Computed values

Crystal, Symmetry, Case, Theory, Remark, Result, experiment
gallium monoarsenide, -, zinc on the gallium site next to indium on the gallium site, HSE06, -, net magnetic moment of the defect with charge -1 0 Bohr magnetons, -
trigonal CoNi2In3, P-3m1, -, PET-OMat-S (machine-learned potential), -, GH 35.15 GPa; VRH Young's modulus 95.57 GPa; single-crystal elastic constant C11 179.7 GPa; single-crystal elastic constant C12 87.12 GPa; single-crystal elastic constant C13 72.79 GPa; single-crystal elastic constant C33 194.2 GPa, -
tetragonal Zr3Pd2Zn, P4/mmm, -, r²SCAN, -, wavelength at the reflectance minimum 400 nm; reflectivity at the dip 32 %, -
tetragonal La3MgGa2, P4/mmm, -, r²SCAN, -, unscreened free-carrier plasma energy ħω_p 2.94 eV; lowest-energy plasmon 11.34 eV; localized surface plasmon resonance quality factor −ε1/ε2 at 633 nm 0.19; solar absorptivity of the opaque material 38 %; visible transmittance T_vis at a film thickness of 10 nm 21 %; width of the hyperbolic frequency range 0.00 eV, -
monoclinic Sr4ZnCdBi4, Cm, +3.6% equibiaxial strain in (001), r²SCAN, -, maximum first-shell bond length around cadmium 3.164 angstrom; out-of-plane strain ε⊥ for the (001) orientation -4.536 %, -
orthorhombic LiV2O5, Pmn21, -, r2SCAN+U, -, atomic volume 11.8 A^3/atom, LiV2O5 (Cmcm): volume = 12.53 Å³/atom (diffraction)
monoclinic Ag2In2Te3S, C2, "tellurium vacancy defect, 2a site, fractional coordinates 0, 0.73, 0, growth limit where the defect forms most readily", r2SCAN+rVV10 with HSE06 band edges, further charges may be stable, energy of formation for net charge +2 with the electron chemical potential at the VBM 1.38 eV; energy of formation for net charge 0 with the electron chemical potential at the VBM 1.70 eV; energy of formation for net charge -2 with the electron chemical potential at the VBM 3.71 eV, -
trigonal BaPdIrO6, P312, Mössbauer hyperfine parameters of 193Ir, r²SCAN, -, Ir IS vs. Ir metal 0.84 mm/s, -